Simulation summary

MgLaAg2Cu2 (No. 164) by HSE06 hybrid DFT (remark: without LO-TO splitting) -> highest Γ-point phonon frequency 219 cm^-1
AgMnAs2O7 (No. 5) by r²SCAN+U (remark: without LO-TO splitting) -> highest Γ-point phonon frequency 876 cm^-1
C26H28N4O2 (P21/c) by r²SCAN+D3(BJ) (remark: without LO-TO splitting) -> highest Γ-point phonon frequency 3239 cm^-1
Rb3TeF (No. 221), (001) plane strained biaxially by +2% by PET-OMAD-S (machine-learned potential) (remark: without LO-TO splitting) -> highest Γ-point phonon frequency 194 cm^-1
InGa3AsSb3 (No. 8), pressure: 1.5 GPa by DFT (PBEsol) (remark: without LO-TO splitting) -> highest Γ-point phonon frequency 183 cm^-1
γ-copper iodide (No. 216) by revPBE (remark: without LO-TO splitting) -> highest Γ-point phonon frequency 109 cm^-1; vs experiment: highest zone-centre phonon 126 cm⁻¹ (300 K, inelastic neutron scattering)
Mg3Si2 (No. 127) by PET-OMat-S (machine-learned potential) (remark: without LO-TO splitting) -> highest Γ-point phonon frequency 401 cm^-1
Ta2WMoC4 (No. 25) by DFT (PBEsol) (remark: without LO-TO splitting) -> highest Γ-point phonon frequency 649 cm^-1
La2CF2 (No. 164) by DFT (PBEsol) (remark: without LO-TO splitting) -> highest Γ-point phonon frequency 465 cm^-1
Sn2N2BrI (No. 25) by PET-OMAD-S+D3(BJ) (machine-learned potential) (remark: without LO-TO splitting) -> highest Γ-point phonon frequency 754 cm^-1
Nd3CuSnS7 (P63) by r2SCAN meta-GGA (remark: without LO-TO splitting) -> highest Γ-point phonon frequency 384 cm^-1
NiAuBi3 (No. 11) by HSE06 hybrid DFT (remark: without LO-TO splitting) -> highest Γ-point phonon frequency 203 cm^-1